Computed values

compound  space group  case  functional  remark  result  lab value
trigonal AlSi₂HS  P3m1, trigonal  in the GaSi₂HS lattice  PBE0  -  calculated smallest direct gap 2.906 eV  -
orthorhombic Na₃BaSr₂BiAs₂  Amm2, orthorhombic  -  r2SCAN+rVV10  -  size of the Sr NMR quadrupolar coupling CQ 44.0 MHz; frequency of the uppermost Sr NQR line 7.33 MHz; Vzz(Bi) -23.1 ×10²¹ V/m²; EFG asymmetry (Bi) 0.27; size of the Bi NMR quadrupolar coupling CQ 235 MHz; frequency of the uppermost Bi NQR line 39.0 MHz  -
Sr2ZnIn3  Cm  -  r²SCAN  -  C_abs/V of a small sphere in water (400–700 nm) 13 μm²/μm³; C_abs/V of a small sphere in water (700–1350 nm) 4.4 μm²/μm³  -
Cu2ZnBr4  P-42m  at 1.5 GPa  r²SCAN  -  lowest zone-center optical phonon frequency (negative if imaginary) 44.34 cm-1  -
triclinic Cu₃Nb₂O₈  P1̄, triclinic  -  r2SCAN+U  -  calculated Eg 2.06 eV  Cu3Nb2O8 (P-1): band gap = 2.5 eV (film, 145 nm, 295 K, UV-vis absorption edge)
tetragonal Sc₃Rh₅Pd₂P₂  I4/mmm, tetragonal  -  r²SCAN  -  Drude plasma frequency 3.55 eV; rms band velocity at the Fermi level 3.72 ×10⁵ m/s; ρ0 × λ 16.2 ×10⁻¹⁶ Ω m²; plasma frequency along the direction where it is lowest 3.01 eV; Drude plasma energy (maximum over directions) 3.79 eV; best-axis ρλ 13.7 ×10⁻¹⁶ Ω m²  -
tetragonal Mg₂Rh₃In  P4/mmm, tetragonal  -  r²SCAN  -  real part of the dielectric constant at a wavelength of 633 nm -3.8; imaginary part of the dielectric constant at a wavelength of 633 nm 15  -
tetragonal LaPd₄In₂  I4/mmm, tetragonal  -  r²SCAN  -  lattice parameter along the a axis 6.849 angstrom; c 5.750 angstrom; density ρ 9.779 g/cm^3; mean NN distance 2.805 angstrom  -
monoclinic K₃H₂I₃  C2/m, monoclinic  -  r2SCAN+SOC  -  valence-band spin splitting 0.00 meV; valence-band spin-splitting strength αv 0.00 eV Å; spin-orbit-induced spin splitting in the conduction band 0.00 meV; coefficient α of the linear-in-k spin splitting in the conduction band 0.00 eV Å  -
tetragonal yttrium oxytelluride (Y₂O₂Te)  I4/mmm, tetragonal  under 5 GPa pressure  GGA-PBEsol  -  lowest zone-center optical phonon frequency (negative if imaginary) 91.74 cm-1; mean κ_lat (T = 300 K) 9.532 W/m-K; 300 K lattice thermal conductivity (LTC) transverse to the c axis 11.65 W/m-K; lattice thermal conductivity (κxx + κyy + κzz)/3 at room temperature with one isotope per element 9.735 W/m-K  -
tetragonal TlAuSe₂  P4/mbm, tetragonal  -  optB86b-vdW  -  density ρ 8.66 g/cm^3; energy above the lowest-energy combination of other phases -11 meV atom⁻¹; total density of states (TDOS) at EF 0.09 per eV per atom  -
rhombohedral ZnAlAsSe  R3m, rhombohedral  Se_As center, defect formation energy minimized over growth conditions  r2SCAN with HSE06 band edges  -  formation energy with the Fermi level at midgap 0.20 eV  -
tetragonal VCuZnAl  P4mm, tetragonal  -  r²SCAN  -  Vzz(V) 0.36 ×10²¹ V/m²; EFG asymmetry (V) 0.00; size of the V NMR quadrupolar coupling CQ 0.449 MHz; frequency of the uppermost V NQR line 0.096 MHz; Vzz(Cu) 1.69 ×10²¹ V/m²; EFG asymmetry (Cu) 0.00  -
orthorhombic ordered CdTe₀.₇₅S₀.₂₅  Pmn2₁, orthorhombic  V_Cd center, 4b lattice site, (x, y, z) = (0.23, 0.68, 0.0), growth limit where this defect forms most easily  r2SCAN+rVV10 with HSE06 band edges  further charges may be stable  defect formation energy at the valence band maximum (q = +2) 1.37 eV; defect formation energy at the valence band maximum (q = 0) 1.99 eV; defect formation energy at the valence band maximum (q = -1) 2.25 eV; defect formation energy at the valence band maximum (q = -2) 3.06 eV  -
monoclinic K₃Mn₂HfO₆  C2, monoclinic  -  r2SCAN+U  -  incompressibility 96 GPa  -
tetragonal GeZnO₂  P4mm, tetragonal  -  r2SCAN+rVV10  -  density ρ 4.886 g/cm^3; mean NN distance 2.024 angstrom; lattice parameter along the a axis 3.774 angstrom; c 12.17 angstrom; mean distance d_avg of the 4 nearest atoms from the Ge site 2.099 angstrom  -
rhombohedral Y₆TaO₁₂  R3̄, rhombohedral  -  HSE  -  calculated smallest direct band-gap energy Eg,dir 1.73 eV; bandgap calculated with spin–orbit coupling (SOC) 1.70 eV  -
cubic Cr₃In  Pm3̄n, cubic  -  BEEF-vdW  doubtful: the cell is unstable against strain in DFT  incompressibility 185 GPa  -
tetragonal AgMg₂AlSe₄  I4̄2m, tetragonal  Li_Mg center  r2SCAN+rVV10 with HSE06 band edges  further charges may be stable  acceptor level (-1/0) above Ev 0.66 eV; acceptor level (-1/0) below Ec 2.25 eV  -
MgAl2SiN4  I-42m  holes  r2SCAN+SOC  -  highest power factor normalised by the relaxation time at room temperature 35 ×10¹⁰ W/(m K² s); highest power factor normalised by the relaxation time at 600 K 47 ×10¹⁰ W/(m K² s); highest power factor normalised by the relaxation time at 900 K 51 ×10¹⁰ W/(m K² s)  -
triclinic La₃BiN  P1̄, triclinic  -  r2SCAN+rVV10  -  number of 5d electrons per lanthanum atom in filled states 1.9; La 5d-band center vs. EF (occupied states) -2.04 eV; number of 4f electrons per lanthanum atom in filled states 0.2; La 4f-band center vs. EF (occupied states) -1.93 eV; number of 6s electrons per bismuth atom in filled states 1.6; Bi 6s-band center vs. EF (occupied states) -10.85 eV  -
LiNiCl4  P-1  -  r2SCAN+U+rVV10  -  mean Bader basin volume V_Bader of Li 3.4 Å3; mean Bader basin volume V_Bader of Ni 9.3 Å3; mean Bader basin volume V_Bader of Cl 26.3 Å3  -
monoclinic Rb₂NbBr₂I₄  C2/m, monoclinic  ε_[100] = +0.5%, uniaxial  vdW-DF-cx  -  volume 36.8 Å³ per atom  -
C16H16N2O4Se  C2/c  -  r2SCAN+rVV10  -  number of 2p electrons per carbon atom in filled states 2.7; mean energy of the filled carbon 2p states measured from the valence band edge -5.54 eV; number of 1s electrons per hydrogen atom in filled states 0.7; mean energy of the filled hydrogen 1s states measured from the valence band edge -6.48 eV; number of 2p electrons per oxygen atom in filled states 4.7; mean energy of the filled oxygen 2p states measured from the valence band edge -4.14 eV  -
orthorhombic antimony(III) oxide  Pccn, orthorhombic  Mg_Sb center, defect formation energy minimized over growth conditions  r2SCAN with HSE06 band edges  further charges may be stable  formation energy with the Fermi level at midgap 1.22 eV  -
L21 Rh₂HfIn  -  -  r²SCAN  -  C_abs/V of a small sphere in water (400–700 nm) 12 μm²/μm³; C_abs/V of a small sphere in water (700–1350 nm) 6.1 μm²/μm³  -
triclinic Pr₂MoB₂O₉  P1̄, triclinic  V_O center, 2i site at (0.36, 0.06, 0.38)  r2SCAN with HSE06 band edges  further charges may be stable; 4f levels left out  double donor level (+1/+2) above Ev 1.97 eV; double donor level (+1/+2) below Ec 2.76 eV; donor level (0/+1) above Ev 3.33 eV; donor level (0/+1) below Ec 1.40 eV  -
tetragonal Zn₉GaAl₂  P4/mmm, tetragonal  -  r²SCAN  -  Drude plasma frequency 10.67 eV; rms band velocity at the Fermi level 15.2 ×10⁵ m/s; ρ0 × λ 6.77 ×10⁻¹⁶ Ω m²; plasma frequency along the direction where it is lowest 10.14 eV; Drude plasma energy (maximum over directions) 10.93 eV; best-axis ρλ 6.48 ×10⁻¹⁶ Ω m²  -
monoclinic Ge₂PN₃  P2₁, monoclinic  -  GGA-PBEsol  -  volume 12.0 Å³ per atom  -
R3̄c InF₃ (011̄2) covered by I4/mmm La₂BiO₂ (101)  -  -  r2SCAN+rVV10  -  minimum interfacial distance 2.08 angstrom; interface dipole Δ -2.37 eV  -
orthorhombic Sr₂Mg₅Ag₄  Immm, orthorhombic  -  r²SCAN  -  Drude plasma frequency 4.77 eV; rms band velocity at the Fermi level 6.74 ×10⁵ m/s; ρ0 × λ 15.5 ×10⁻¹⁶ Ω m²; plasma frequency along the direction where it is lowest 3.95 eV; Drude plasma energy (maximum over directions) 5.65 eV; best-axis ρλ 11.8 ×10⁻¹⁶ Ω m²  -
CuPt2F12  P-1  -  r2SCAN+U+rVV10  -  Drude plasma frequency 0.61 eV; rms band velocity at the Fermi level 0.62 ×10⁵ m/s; ρ0 × λ 88.7 ×10⁻¹⁶ Ω m²; plasma frequency along the direction where it is lowest 0.47 eV; Drude plasma energy (maximum over directions) 0.73 eV; best-axis ρλ 64.4 ×10⁻¹⁶ Ω m²  -